Simulation summary

NbMoSi4 (Cmmm)
functional: DFT (LDA)
DOS within ~0.2 eV of EF: 0.289 states/eV per atom

RuCoSi4 (ruthenium cobalt silicide) (C2/m, No. 12), (1 1 0) slab, 3.6 Å film
functional: DFT (r2SCAN)
DOS within ~0.2 eV of EF: 0.599 states/eV per atom

rutile iridium(IV) oxide
functional: DFT (r2SCAN)
DOS within ~0.2 eV of EF: 0.473 states/eV per atom
unscreened plasma energy averaged over polarisation directions: 3.893 eV
bare in-plane plasma frequency ωp,ab: 4.199 eV
Drude plasma energy ħω_p along the c axis: 3.194 eV
orientation-averaged ρλ product: 12.07 10⁻¹⁶ Ω m²
product of resistivity and electron mean free path in the ab plane: 10.82 10⁻¹⁶ Ω m²

Ta3Mo intermetallic (P4/mmm, No. 123)
functional: AM05
DOS within ~0.2 eV of EF: 1.085 states/eV per atom
mean carrier speed at the Fermi energy: 5.567 10⁵ m/s

VW2Si6 (C2/m)
functional: DFT (PBEsol)
DOS within ~0.2 eV of EF: 0.317 states/eV per atom
G_Hill: 173.5 GPa
aggregate Young's modulus Y (VRH): 411.0 GPa
Poisson's ratio νH in the Hill approximation: 0.184
vL (polycrystal): 7.360 km s⁻¹
polycrystalline shear wave velocity: 4.580 km s⁻¹

D03-ordered Fe3Co, (1 1 0) slab, 4.0 Å film
functional: r²SCAN+rVV10
DOS within ~0.2 eV of EF: 0.773 states/eV per atom
spin polarisation near the Fermi level: -60.28 %
largest on-site spin moment: 2.936 Bohr magnetons

elemental sodium (Im-3m, No. 229)
functional: DFT (PBE)
DOS within ~0.2 eV of EF: 0.463 states/eV per atom
mean carrier speed at the Fermi energy: 10.68 10⁵ m/s
G_Hill: 2.68 GPa
aggregate Young's modulus Y (VRH): 7.21 GPa
stiffness matrix element C11: 8.59 GPa
stiffness matrix element C12: 7.23 GPa
experiment: shear modulus = 2.53 GPa (bcc, 298 K), Young's modulus = 6.8 GPa (bcc, 298 K), C11 = 7.32 GPa (single crystal, 298 K), C12 = 6.1 GPa (bcc, single crystal, 298 K)

CaCu5-type YCu5 (P6/mmm, No. 191)
functional: DFT (PBEsol)
DOS within ~0.2 eV of EF: 0.555 states/eV per atom
unscreened plasma energy averaged over polarisation directions: 5.787 eV
bare in-plane plasma frequency ωp,ab: 4.680 eV
Drude plasma energy ħω_p along the c axis: 7.527 eV
orientation-averaged ρλ product: 9.740 10⁻¹⁶ Ω m²
product of resistivity and electron mean free path in the ab plane: 13.49 10⁻¹⁶ Ω m²

CdSnSe2 (cadmium tin selenide) (P4mm, No. 99), on the lattice of CdSnS2
functional: rev-vdW-DF2
DOS within ~0.2 eV of EF: 0.333 states/eV per atom

ordered TaAs0.5P0.5, (010) surface slab, about 8 Å thick ({100} on the underlying tetragonal axes), with Sb for the outermost As
functional: r²SCAN+SOC
DOS within ~0.2 eV of EF: 0.527 states/eV per atom

AlB2-type YB2 (P6/mmm)
functional: DFT (PBE)
DOS within ~0.2 eV of EF: 0.323 states/eV per atom
mean carrier speed at the Fermi energy: 6.062 10⁵ m/s

NiRu2Al intermetallic (F-43m, No. 216)
functional: DFT (LDA)
DOS within ~0.2 eV of EF: 1.184 states/eV per atom
mean carrier speed at the Fermi energy: 1.643 10⁵ m/s

CoTi2 intermetallic (Fm-3m, No. 225)
functional: DFT (r2SCAN)
DOS within ~0.2 eV of EF: 0.885 states/eV per atom
mean carrier speed at the Fermi energy: 3.376 10⁵ m/s

ordered GaP0.5Sb0.5 (P4/mmm, No. 123), on the lattice of In2PSb
functional: DFT (r2SCAN)
DOS within ~0.2 eV of EF: 0.650 states/eV per atom
mean carrier speed at the Fermi energy: 7.259 10⁵ m/s

Ti2Te2P, free-standing 2D crystal, two layers, turned 180°, Te over Te
functional: rev-vdW-DF2
DOS within ~0.2 eV of EF: 0.481 states/eV per atom

molybdenum (Im-3m, No. 229)
functional: DFT (LDA)
DOS within ~0.2 eV of EF: 0.630 states/eV per atom
mean carrier speed at the Fermi energy: 7.970 10⁵ m/s
unscreened plasma energy averaged over polarisation directions: 8.830 eV
orientation-averaged ρλ product: 5.887 10⁻¹⁶ Ω m²
experiment: plasma energy = 7.2 eV (295 K, Drude fit); Mo (Im-3m): product of resistivity and mean free path = 6.2 10⁻¹⁶ Ω m² (film, 295 K, by Fuchs' model, Fuchs-Sondheimer fit of resistivity against thickness)